Calculated properties

| compound | space group | system | functional | result | measured |
|---|---|---|---|---|---|
| ZrSiC2 | R3m | - | GGA-PBEsol | lowest ω_opt(Γ) (< 0 if imaginary) 128.7 1/cm | - |
| Hf5Sc2O13 | P1 | - | GGA-PBE | ρ_calc 8.53 g/cm3 | - |
| AlB2-type vanadium diboride | - | - | r²SCAN | V/N 7.8 Å³/atom | volume = 7.82 Å³/atom (diffraction) |
| Ni3CoSi8 | Pm-3m | neutral native Co interstitial, 24-atom cell, from the pure elements | MACE-MPA-0 (machine-learned potential) | E_form 0.01 eV | - |
| HfZnS3 | Pnma | P on the S site | the study of a defect (r2SCAN, against HSE06's band edges) | formation energy of the defect with the Fermi level at mid-gap, under growth conditions that favour it 1.15 eV | - |
| Al3ScY | Pmmn | - | r²SCAN | ρ_calc 3.29 g/cm3; decomposition energy ΔEd (compound minus competing phases) 258 meV atom⁻¹; cohesive energy (E_coh) 4.06 eV atom⁻¹; electronic density of states at the Fermi level N(EF) 0.63 per eV per atom | - |
| CrRb2Se2 | Immm | - | r2SCAN+rVV10 | magnetization M 0.00 μB/atom | - |
| ordered Cd0.5Zn0.5S0.5Se0.5 | P3m1 | - | HSEsol | calculated bandgap 2.19 eV | Cd0.5Zn0.5S0.5Se0.5 (wurtzite, P63mc): band gap = 2.45 eV (film, 300 K, optical transmission) |
| ordered Ga0.5Al0.5As | Cm | neutral Ga vacancy (site 2 of 3), 36-atom cell | r²SCAN | mean outward relaxation of the nearest neighbours around the defect -0.114 Å; largest displacement of a host atom 0.138 Å | - |
| PbSrF5 | Cmcm | - | r²SCAN | calculated smallest direct band-gap energy Eg,dir 2.90 eV | - |
| Re2BaKO6 | P4/mmm | - | r²SCAN | ρ_calc 8.56 g/cm3; decomposition energy ΔEd (compound minus competing phases) 43 meV atom⁻¹; cohesive energy (E_coh) 5.59 eV atom⁻¹; electronic density of states at the Fermi level N(EF) 0.39 per eV per atom | - |
| ScBaGeH | P-6m2 | - | r²SCAN | ΔEf -0.67 eV atom⁻¹ | - |
| fluorite-type mercury(II) fluoride | - | - | GGA-PBE | Hill shear modulus 11.78 GPa; Hill-averaged Young's modulus 33.81 GPa; C11 134.8 GPa; C12 62.80 GPa; C44 4.27 GPa | - |
| PdRh3Si4 | R3 | no spin | r²SCAN | ΔEf -0.69 eV atom⁻¹ | - |
| Ta2TiN3 | P-6m2 | - | GGA-PBE | DOS within ~0.2 eV of EF 0.456 states/eV per atom | - |
| uranium monoxide (UO) | P6_3/mmc | - | r²SCAN | ΔEf -2.48 eV atom⁻¹ | - |